Calculated properties

Be1 Mn1 O4 Si1 (I-4, No. 82); r2SCAN+U; mass per unit volume: 3.46 g cm⁻³; signed distance to the hull of all other phases (positive above): 11 meV/atom
cryolite (trisodium hexafluoroaluminate); DFT-r2SCAN; mass per unit volume: 3.02 g cm⁻³; signed distance to the hull of all other phases (positive above): -34 meV/atom; atomisation energy per atom: 4.61 eV atom⁻¹ [experiment: density 2900 kg/m³, or 2.9 g/cm³ (cryolite, 298 K)]
LiC2H (P21/m); r2SCAN+rVV10; enthalpy of formation: 0.27 eV atom⁻¹
sodium tetrafluoroaluminate (NaAlF4) (Cmcm, No. 63); PBEsol, harmonic; softest optical mode frequency at q = 0 in GGA-PBEsol (negative if unstable): 33 cm⁻¹; highest zone-centre vibrational frequency in PBEsol neglecting LO–TO splitting: 670 cm⁻¹; PBEsol-calculated frequency of the lowest-lying cell-doubling phonon (negative for an unstable mode): -25 cm⁻¹; PBEsol frequency of the most unstable phonon mode (negative, or 0 if no mode is unstable): -25 cm⁻¹; maximum phonon frequency (PBEsol): 731 cm⁻¹
Lu1 Mg3 Sc2 (P-3m1, No. 164); DFT-PBEsol; calculated E_gap: 0.00 eV
Ba4 Br1 I1 N2 (R-3m, No. 166); r2SCAN+rVV10; mass per unit volume: 5.42 g cm⁻³; signed distance to the hull of all other phases (positive above): 1 meV/atom; atomisation energy per atom: 4.08 eV atom⁻¹
Co9H (I4/mmm); DFT-r2SCAN; energy change from FM to the most stable non-FM ordering: 282 meV per magnetic atom
fluorite-type AuGa2, under an applied pressure of 5 GPa; DFT-r2SCAN; softest optical mode frequency at q = 0 (negative if unstable): 154.0 cm⁻¹; electron-phonon coupling strength λ: 0.513; electron mean free path (EMFP) at 300 K: 12.55 nm [experiment: AuGa2 (fluorite, Fm-3m) at ambient pressure: electron–phonon coupling constant 0.442 (single crystal, by McMillan's formula, from measured Tc, assuming mu* = 0.1)]
KAuO2 (Pmmm); DFT-r2SCAN; mass per unit volume: 7.01 g cm⁻³; atomisation energy per atom: 3.40 eV atom⁻¹ [experiment: density 7.06 g/cm³ (X-ray powder diffraction)]
wurtzite ZnS (P63mc); DFT-r2SCAN; atomic volume: 19.6 Å^3/atom [experiment: volume 19.81 Å³/atom (diffraction)]
Be2 Ca3 Ni7 (R-3m, No. 166); DFT-r2SCAN; mass per unit volume: 5.56 g cm⁻³; signed distance to the hull of all other phases (positive above): 39 meV/atom; atomisation energy per atom: 4.06 eV atom⁻¹; density of states at the Fermi level: 0.65 per eV per atom
Ba1 Ge3 (P6_3/mmc, No. 194); r2SCAN+rVV10; current spin polarization P (majority minus minority): 0.0 %; root-mean-square band velocity at EF: 10.71 10⁵ m/s; smallest unscreened plasma frequency for any polarisation direction: 2.58 eV; resistivity–mean free path product: 17.8 10⁻¹⁶ Ω m²; resistivity–mean free path product along the most favorable axis: 8.0 10⁻¹⁶ Ω m²; highest ρλ among the transport axes: 45.3 10⁻¹⁶ Ω m²
beta-strontium bromide (Fm-3m, No. 225); DFT-HSE06; calculated E_gap: 5.45 eV
Li4UO5 (I4/m); r2SCAN+rVV10; mass per unit volume: 5.86 g cm⁻³; signed distance to the hull of all other phases (positive above): -33 meV/atom; atomisation energy per atom: 5.41 eV atom⁻¹
GaBAs2 (P-4m2); DFT-PBEsol; atomic volume: 17.8 Å^3/atom
Au1 Cl1 Cs2 (P4/mmm, No. 123); the Bethe-Salpeter equation (on r2SCAN's bands); S1 exciton binding energy (BSE): 0.204 eV; first bright exciton energy above S1: 0.000 meV; energy spacing from the lowest singlet exciton (S1) to the first nondark one: 0.000 meV; total oscillator strength density of the lowest-lying bright exciton: 0.50 per nm³; lowest bright exciton oscillator strength for optimally polarised light: 1.5 per nm³
As3 Ba2 P1 Rh4 (P4mm, No. 99); DFT-r2SCAN; net magnetization: 0.00 μB per atom
Li2TmTl5 (P4/mmm), compare: mixture; LDA against the same mixture; LDA decomposition energy (compound minus competing-phase mixture): 12 meV/atom
defect chalcopyrite HgAl2Se4 (I-4, No. 82); PET-OMAD-S (machine-learned potential); enthalpy of formation: -0.67 eV atom⁻¹
ordered TlI0.75Br0.25 (Pm-3m, No. 221); HSE06+D3; calculated smallest direct gap: 2.05 eV; mass per unit volume: 6.72 g cm⁻³; signed distance to the hull of all other phases (positive above): 30 meV/atom
Ba2SbCl (R-3m); r2SCAN+rVV10; static relative permittivity: 15.0
diamond (C) crystal grown at a temperature of 1700 °C with 10^19.5 boron atoms per cubic centimeter; HSE (25% exact exchange, 33% in cubic BN) defect energies in mass action; log₁₀ of the hole density in cm⁻³: 17.87; log10 of the solubility limit in cm⁻³: 19.82; thermodynamic supersaturation: -0.231 eV
Ga3 P2 Sb1 (P3m1, No. 156); DFT (LDA); bulk modulus K: 73 GPa
delafossite copper gallium oxide; DFT-PBEsol; softest optical mode frequency at q = 0 (negative if unstable): 130.6 cm⁻¹; orientation-averaged phonon thermal conductivity at 300 K: 28.48 W/(m·K); orientation-averaged phonon thermal conductivity at 300 K for isotopically pure material: 29.08 W/(m·K)